Compound & Space group & System & Method & Estimated bandwidth of each component of the Ce³⁺ emission doublet at room temperature [meV] \\
\hline
Ca$_2$Lu$_2$Si$_2$O$_9$ & P2$_1$/c, #14 & site: Lu & an estimate of Ce³⁺'s light (PBEsol ΔSCF and a learned potential's force constants) & 155 \\